Computed values

| Compound | Space group | System | Method | Remark | Result | experimental value |
|---|---|---|---|---|---|---|
| Ca3Y | No. 65 | at a pressure of 2 GPa | r2SCAN | - | V/N 36.6 Å³ per atom | - |
| CuF6HgNi | No. 102 | - | r2SCAN+U | - | minimum copper–fluorine bond distance d_min 1.92 Å; minimum nickel–fluorine bond distance d_min 1.96 Å; minimum mercury–fluorine bond distance d_min 2.19 Å | - |
| STe4Zn5 | No. 44 | Zn vacancy (VZn), 2a site at (0, 0, 0) | r2SCAN+rVV10 with HSE06 band edges | further charges may be stable | (-/2-) defect level above the top of the valence band 0.67 eV; (-/2-) defect level below the bottom of the conduction band 1.29 eV | - |
| In2SSc2 | No. 166 | - | r2SCAN | - | compression modulus 68 GPa | - |
| CsI6Rb2Sb | No. 146 | 121Sb Mössbauer spectrum | r2SCAN+rVV10 | - | δ_IS (Sb, rel. to InSb) -8.57 mm/s; Sb quadrupole coupling constant 0.11 mm/s; principal component of the electric field gradient at the antimony site -0.25 ×10²¹ V/m²; quadrupole asymmetry parameter for antimony 0.00 | - |
| LaMnNbO6Sr | No. 7 | - | r2SCAN+U | - | largest on-site spin moment (sphere-integrated) 4.21 μ_B; min E(other magnetic orders) − min E(altermagnetic orders) -2.4 meV per magnetic atom | - |
| 3R-Ni7Y2 | - | - | r2SCAN | - | D_calc 7.86 g/cm3; decomposition energy (negative if stable) -2 meV atom⁻¹; cohesive energy per atom 4.87 eV atom⁻¹; D(E_F) 0.76 per eV per atom | - |
| GeO6PaSc | No. 163 | - | r2SCAN | - | hull distance 75 meV atom⁻¹; cohesive energy per atom 6.61 eV atom⁻¹; D_calc 6.82 g/cm3; formation energy with SOC -3.143 eV atom⁻¹ | - |
| CaGa2LaPt2 | No. 164 | - | r2SCAN | - | compression modulus 74 GPa | - |
| tantalum tetratelluride | No. 124 | +2.25% shear, axes [110] and [001] | optB88-vdW | - | theoretical band-gap energy 0.00 eV | unstrained TaTe4 (P4/mcc): band gap = 0 eV (metallic, no gap) |
| LiNbO2 | P63/mmc | - | LDA | - | lowest optical-branch frequency at the BZ center (negative for an imaginary mode) 74.08 cm-1; mean electronic dielectric constant ε_∞ 8.525; mean long-wavelength refractive index 2.920 | - |
| Cs3S4V | No. 62 | - | r2SCAN+rVV10 | - | electron effective mass m_e* along the a direction 2.2 m_0; b-axis electron effective mass 3.5 m_0; effective mass of electrons along the crystallographic c axis 3.7 m_0 | - |
| Bi2O9Si3 | No. 176 | Sm substituting for Bi (SmBi) | r2SCAN with HSE06 band edges | - | luminescence band width at 300 K for capture of an electron by the defect with charge +1 0.75 eV | - |
| LaMgNS | No. 123 | - | PET-OMat-S+D3(BJ) (machine-learned potential) | - | lowest optical-branch frequency at the BZ center (negative for an imaginary mode) -295.7 cm-1 | - |
| 2H-molybdenum diselenide | - | Ta substituting for Mo (TaMo) | r2SCAN+rVV10 with HSE06 band edges | The perfect crystal gains by a distortion that a defect or a carrier set off in another calculation, so it is probably unstable at 0 K, and these numbers are for the undistorted form | (0/-) defect level above the top of the valence band 0.09 eV; (0/-) defect level below the bottom of the conduction band 1.39 eV | - |
| zinc ferrite | No. 156 | - | r2SCAN+U | - | minimum iron–oxygen bond distance d_min 1.90 Å; minimum zinc–oxygen bond distance d_min 1.95 Å | - |
| normal spinel magnesium orthotitanate | No. 227 | F substituting for O (FO) | HSE06 | - | (+/0) defect level above the top of the valence band 4.37 eV; (+/0) defect level below the bottom of the conduction band 1.93 eV; (0/-) defect level above the top of the valence band 5.45 eV; (0/-) defect level below the bottom of the conduction band 0.85 eV | - |
| GaN3Y2 | No. 15 | - | an optimally tuned hybrid (PBE-based, with a spin-orbit correction) | - | offset of the lowest direct gap above the band gap, calculated with the optimally tuned hybrid 0.43 eV | - |
| I-4 Ni3P(100) on I4/mcm Ba3TiS5(001) | - | - | r2SCAN+rVV10 with HSE06 band edges | this method failed a lab check: a barrier's change between two metals on one substrate | n-type SBH 0.797 eV; p-type SBH 1.41 eV | - |
| Sr3CrS5 | P63/mcm | (10-10) surface | r2SCAN | - | E_surf 0.56 J m⁻² | - |
| Mo3S4Te2 | No. 156 | - | HSE06 + spin-orbit coupling | - | intrinsic thermopower at 300 K 4 μV/K; intrinsic thermopower at 600 K -2 μV/K; intrinsic thermopower at 900 K -10 μV/K | - |
| AgTeSeBr | P21/c | - | r2SCAN+rVV10 | - | hull distance 0.0 meV atom⁻¹; cohesive energy per atom 2.71 eV atom⁻¹; D_calc 5.73 g/cm3; formation energy with SOC -0.239 eV atom⁻¹ | - |
| ZnIn2Ga3 | Cm | - | r2SCAN | - | ρ × λ (worst axis) 13.9 ×10⁻¹⁶ Ω m² | - |
| GaTi5Zn2 | No. 139 | - | r2SCAN | - | compression modulus 115 GPa | - |